First-principles data

trigonal W2InKO8 (P-3m1)
functional: r2SCAN
remark: has imaginary modes
most imaginary phonon frequency: -40 cm-1
highest phonon frequency: 1018 cm-1

rhombohedral NiZnF6 (R-3)
functional: r2SCAN+U
strongest infrared line: 624 cm-1
strongest infrared line's intensity: 967 km/mol
total infrared intensity: 1992 km/mol
highest polar longitudinal frequency: 685 cm-1

triclinic V2Li2SeS5 (P1)
functional: r2SCAN
formation energy: -0.93 eV per atom

CoSb3 (Im-3)
functional: optB86b-vdW
calculated least direct gap: 0.17 eV
experiment: band gap = 0.03 eV (skutterudite, ultraviolet photoemission spectroscopy)

monoclinic SnC2O4 (C2/c), p-type transport
functional: r2SCAN + SOC
highest power factor over relaxation time (300 K): 27 ×10¹⁰ W/(m K² s)
highest power factor over relaxation time (600 K): 42 ×10¹⁰ W/(m K² s)
highest power factor over relaxation time (900 K): 46 ×10¹⁰ W/(m K² s)

rhombohedral Tc3HfCu3CaO12 (R-3)
functional: r2SCAN+U, by a search for non-collinear orders
net moment with spins free to turn: 2.69 μB per formula unit

trigonal Be5Ni4Si2 (P-3m1), (10-10) surface, ISPIN = 1
functional: PBEsol
surface energy: 2.22 J/m²

triclinic V2Te2O7F2 (P-1)
functional: r2SCAN+U+rVV10
isochoric specific heat at 298 K: 0.485 J/(g K)

tetragonal TiRh2Sb (I4/mmm)
functional: r2SCAN
unscreened plasma energy of free electrons: 3.05 eV
least unscreened plasma energy over polarisations: 2.77 eV
lowest plasmon: 21.78 eV
sunlight absorbed by an opaque piece: 47 %
daylight through a 10 nm film: 19 %
width of hyperbolic range: 0.00 eV

monoclinic Bi2Pb5S8 (C2/m)
functional: r2SCAN+rVV10
density: 7.23 g/cm³
energy above competing phases: 13 meV/atom
cohesive energy: 3.58 eV/atom

rhombohedral Tc3GdO12 (R3c)
functional: r2SCAN
mean Bader charge (Gd): 2.30 e
mean Bader charge (Tc): 2.63 e
mean Bader charge (O): -0.85 e

rhombohedral Ce3LiK3S8 (R-3m)
functional: r2SCAN+rVV10
field gradient Vzz (K): -1.58 ×10²¹ V/m²
field gradient's asymmetry (K): 0.53
quadrupole coupling size (K): 2.31 MHz
highest NQR line (K): 1.21 MHz
field gradient Vzz (Li): 0.04 ×10²¹ V/m²
field gradient's asymmetry (Li): 0.00

a-(SiO2)0.629(La2O3)0.143(TiO2)0.229
functional: r2SCAN+rVV10
remark: a learned potential made the glass; this method failed its lab check; its conductivities tend to be low
Allen-Feldman thermal conductivity (100 K): 0.370 W/(m K)
Allen-Feldman thermal conductivity (150 K): 0.497 W/(m K)
Allen-Feldman thermal conductivity (200 K): 0.586 W/(m K)
Allen-Feldman thermal conductivity (250 K): 0.650 W/(m K)
Allen-Feldman thermal conductivity (400 K): 0.764 W/(m K)
Allen-Feldman thermal conductivity (500 K): 0.805 W/(m K)

hexagonal RhTi6P2 (P-62m)
functional: r2SCAN
shear modulus: 80.0 GPa
Young's modulus: 206 GPa
Poisson ratio: 0.28
density: 5.47 g/cm³
hydrostatic bulk modulus: 158 GPa
universal anisotropy index: 0.20

monoclinic URb2O2I4 (C2/m)
functional: r2SCAN+rVV10 shifted to the HSE06 gap
refractive index at long wavelengths: 1.91
electronic permittivity: 3.66
refractive index at 589 nm: 2.04
birefringence at long wavelengths: 0.186
birefringence at 589 nm: 0.334
onset of direct absorption at 1 per μm: 2.52 eV

cubic SnTi3H (Pm-3m)
functional: r2SCAN
unscreened plasma energy of free electrons: 2.14 eV
sunlight absorbed by an opaque piece: 45 %
daylight through a 10 nm film: 24 %
mean interband ε2 from 800 to 2500 nm: 38

tetragonal MgYbRb2Sb2 (P-4m2)
functional: HSE06
calculated least direct gap: 1.60 eV
calculated band gap with spin-orbit coupling: 1.07 eV
calculated least direct gap with spin-orbit coupling: 1.08 eV

tetragonal Al4InRh5 (P4/mmm), (001) surface
functional: r2SCAN
work function: 3.79 eV

tetragonal CuCsBr2I (I4/mmm), with the lattice vectors of CsAgBr2I
functional: PBEsol
calculated band gap: 0.26 eV

CuAlSnSe4 (I-4), Co on Sn's site, in the growth that favours it most
functional: r2SCAN+rVV10 with HSE06 band edges
formation energy with Fermi level at valence band top (charge +1): 1.20 eV
formation energy with Fermi level at valence band top (charge 0): 1.45 eV
formation energy with Fermi level at valence band top (charge -1): 1.97 eV
formation energy with Fermi level at valence band top (charge -2): 3.18 eV
formation energy with Fermi level at valence band top (charge -3): 5.47 eV

triclinic ZnRb2P2Se6 (P-1)
functional: r2SCAN+rVV10
volume: 28.5 Å³ per atom

monoclinic YbO2H (P21/m)
functional: r2SCAN
shear modulus: 64.8 GPa
Young's modulus: 165 GPa
Poisson ratio: 0.27
density: 8.17 g/cm³
hydrostatic bulk modulus: 122 GPa
universal anisotropy index: 0.39

trigonal PuMnBaO6 (P-31c)
functional: r2SCAN
effective density of valence states at 300 K: 1e+21 per cm³
distance to the next valence band of its spin: 0.00 eV
distance to the valence top of the other spin: 0.85 eV

trigonal Ni3Pt5Ir (P31m)
functional: r2SCAN+rVV10
magnetic moment: 0.61 μB per atom

tetragonal CuPS3 (P42/mnm), pressurized to 2 GPa
functional: HSE06
calculated smallest direct gap: 2.441 eV
experiment: CuPS3 (P42/mnm) at ambient pressure: band gap = 2.2 eV (298 K, UV-vis diffuse reflectance)

monoclinic Tl2TeI4Cl2 (C2/m)
functional: r2SCAN+rVV10
energy above hull: 15 meV/atom
cohesive energy: 2.35 eV/atom
density: 5.76 g/cm³
formation energy with spin-orbit coupling: -0.563 eV/atom

trigonal Al2GaBAs4 (P3m1), with the lattice vectors of GaAl2BP4
functional: r2SCAN
remark: without LO-TO splitting
highest zone-center phonon: 690 cm⁻¹

tetragonal NiYBC (P4/nmm)
functional: r2SCAN
volume: 12.0 Å³ per atom

monoclinic Bi2In2Au7Ag (C2/m)
functional: r2SCAN
quadrupole coupling size (Bi): 203 MHz
highest NQR line (Bi): 33.5 MHz

cubic SnCo2Mn (Fm-3m), ε_biax = -1.5% in the (001) plane
functional: PET-OMat-S (machine-learned potential)
remark: without LO-TO splitting
highest zone-center phonon: 248 cm⁻¹

a-SiO1.581N0.279
functional: r2SCAN+rVV10
remark: a learned potential made the glass
mean Born charge (N): -1.96 e
mean Born charge (O): -1.66 e
mean Born charge (Si): 3.18 e

orthorhombic Ir2SrB2 (Fddd), n-type carriers
functional: HSE06 + SOC
Seebeck coefficient at 300 K (doping 1e+18 per cm³): 7 μV/K
Seebeck coefficient at 300 K (doping 1e+19 per cm³): 7 μV/K
Seebeck coefficient at 300 K (doping 1e+20 per cm³): 6 μV/K
Seebeck coefficient at 300 K (doping 1e+21 per cm³): 1 μV/K